[MVS] L10 NiMn, on the lattice of RuMn: density of electronic states g(E) within roughly 0.4 eV on either side of the Fermi level = 0.768 states/eV per atom, highest spin moment of any atom = 3.642 Bohr magnetons
[PBEsol] ErTi2Ga4 (I4/mmm), +0.5% biaxial strain in the (001) plane: magnetic moment per atom = 0.37 μB/atom [measured: unstrained ErTi2Ga4 (I4/mmm): saturation moment per atom 1.286 μB (magnetisation)]
[r²SCAN] Mg2CoCuO6 (R3), on the lattice of Mg2IrCuO6 (remark: doubtful): magnetic moment per atom = 0.40 μB/atom
[r²SCAN] WAl4 (Cm), at 300 K: median group velocity v_g of the heat carriers in the most thermally resistive direction = 2.5 km/s, median τ_ph (heat carriers, lowest-κ direction) = 14 ps
[r²SCAN] KTaO3 (Pm-3m), -2% uniaxial strain along [111]: frequency of the lowest Γ-point optical mode (negative values denote imaginary frequencies) = 49.34 cm^-1
[r²SCAN] La2Pd3Ga (Fmmm): CIELAB lightness = 73, color coordinate a* = 5, yellowness (b*) = -1, CIELAB chroma = 5
[r²SCAN] Sc3Ru2In3 (P-62m): free-carrier plasma energy without interband screening = 3.92 eV, energy of the lowest-lying plasmon = 12.46 eV, Q_LSP (−ε′/ε″) at 633 nm = 0.37, percentage of solar radiation absorbed by an opaque slab = 36 %, T_lum (film thickness 10 nm) = 29 %, bandwidth of hyperbolic dispersion = 0.00 eV
[r2SCAN with spin–orbit coupling] Na4Sn4(C2O4)3F6 (P-1): spin splitting of the valence band = 0.00 meV, valence-band spin-splitting coefficient α = 0.00 eV Å, conduction-band spin splitting = 0.00 meV, linear spin-splitting coefficient of the conduction band = 0.00 eV Å
[r²SCAN] alpha-quartz SiO2 (P3221), fluorine–arsenic defect pair (F_i–As_Si) (remark: F_i can rearrange into a lower defect): binding energy of the complex (energy released on pairing) for As_Si^+1 + F_i^-1 → (As_Si–F_i)^0 = 1.84 eV
[r²SCAN] TbOsB4 (Pbam): enthalpy of formation = -0.64 eV atom⁻¹
[r2SCAN+rVV10] La4SnBiSe2 (P2/m): n(Se 4p) per atom summed over filled states = 4.5, occupied Se 4p band center relative to the Fermi level = -4.12 eV
[r²SCAN] Zr8Co2N (C2/m), temperature: 300 (remark: without scattering by electrons; metallic, and in good metals electrons carry most of the heat; the lattice part leaves out scattering by electrons, so may be too high): maximum directional lattice thermal conductivity at 300 K from the Boltzmann transport equation with r2SCAN = 7.92 W/(m K), average LTC at 300 K excluding isotope scattering, from r2SCAN Boltzmann transport calculations = 6.00 W/(m K), κ_ph,a (300 K, r2SCAN BTE) = 4.73 W/(m K), κ_L along b at 300 K (r2SCAN, phonon BTE) = 7.92 W/(m K), κ_L along c at 300 K (r2SCAN-BTE) = 4.63 W/(m K)
[r²SCAN] NiIr3Si2 (P21/m): enthalpy of formation = -0.50 eV atom⁻¹
[r²SCAN] RbBeSb (Pnma): atomic volume = 31.7 Å³/atom
[r²SCAN] MgCu2In (Fm-3m) (remark: metallic, and in good metals electrons carry most of the heat): ratio of bulk to shear moduli (K/G) = 2.17, longitudinal sound velocity = 4.63 km/s, shear wave velocity = 2.48 km/s, mean sound velocity v_m = 2.77 km/s, T_Debye = 330 K, κ_min = 0.85 W/(m K)
[PBEsol] La4GePTe2 (Imma), Imma order with 62% unlike pairs: enthalpy of formation = -1.44 eV atom⁻¹